Calculated properties

Al₄SeS₃Cl₄ (P3m1, #156) | rev-vdW-DF2 | volume: 23.9 Å³ per atom
Al₃CO₂ (P3, #143) | r2SCAN+rVV10 | volume: 10.4 Å³ per atom
OsPd₂Te₆ (P-31m, #162) | r2SCAN+rVV10 | volume: 24.4 Å³ per atom
CuLaSrTlO₅ (P4mm, #99) | r2SCAN+U | volume: 14.0 Å³ per atom
SbSe₂S₃F (P1, #1) | r2SCAN+D3(BJ) | volume: 24.6 Å³ per atom
AlPtCoTi (F-43m, #216) | PET-OMat-S (machine-learned potential) | volume: 14.1 Å³ per atom
VMn₂O₅ (C2/c, #15) | r2SCAN+U | volume: 12.3 Å³ per atom
Ta (Pm-3n) | OFR2 | volume: 18.2 Å³ per atom [experiment: Ta (P-421m): volume 18.41 Å³/atom (diffraction)]
SnN (P-62m, #189) | SevenNet-0 (machine-learned potential) | volume: 14.7 Å³ per atom
Al₃AgZr₂ (R-3m, #166) | AM05 | volume: 17.5 Å³ per atom
ordered Hf₀.₅Zr₀.₅Cl₄ (P2, #3) | r2SCAN+D3(BJ) | volume: 27.1 Å³ per atom
ordered CsZnAs₀.₅P₀.₅ (P-6m2, #187) | TPSS | volume: 29.6 Å³ per atom
Au₂Pd₃Ti₄ (C2/m, #12) | DFT (r2SCAN) | volume: 15.9 Å³ per atom
Ga₈W (I4/mmm, #139) | SG4 | volume: 16.2 Å³ per atom
CdGe0.125Si0.875P2 (I-42d), random alloy | DFT (r2SCAN) | volume: 21.4 Å³ per atom
Sr3Li2Mg2P4 (P-3m1) | r2SCAN+SOC | volume: 22.7 Å³ per atom
AgHI₂ (I4/mcm, #140) | DFT (r2SCAN) | volume: 26.3 Å³ per atom
Co₁₀Mn₄CrSi₅ (R-3m, #166) | DFT (r2SCAN) | volume: 10.9 Å³ per atom
GeSiS4 (I-4) | r2SCAN+rVV10 | volume: 22.5 Å³ per atom
TiMgBaSe₄ (P4/nbm, #125) | DFT (PBEsol) | volume: 30.1 Å³ per atom
Ni₉PdCo₂ (P4/mmm, #123) | SevenNet-0 (machine-learned potential) | volume: 11.2 Å³ per atom
Ca₃SiSe₅ (Pbcm, #57) | DFT (r2SCAN) | volume: 27.7 Å³ per atom
KSbF₅ (Cm, #8) | DFT (r2SCAN) | volume: 17.5 Å³ per atom
L12 Ni3Fe (Pm-3m) | DFT-LDA | volume: 10.3 Å³ per atom [experiment: volume 11.14 Å³/atom (diffraction)]